Experimental results

## Cu (Fm-3m, 4 atoms per cell)
Lab-measured results
cell volume V: 46.97 Å³, or 11.74 Å³ per atom

## C14H18Cl2CrN2 (P-1, 37 atoms per cell, 203 K, diffraction)
Lab-measured results
cell volume V: 385.6 Å³, or 10.42 Å³ per atom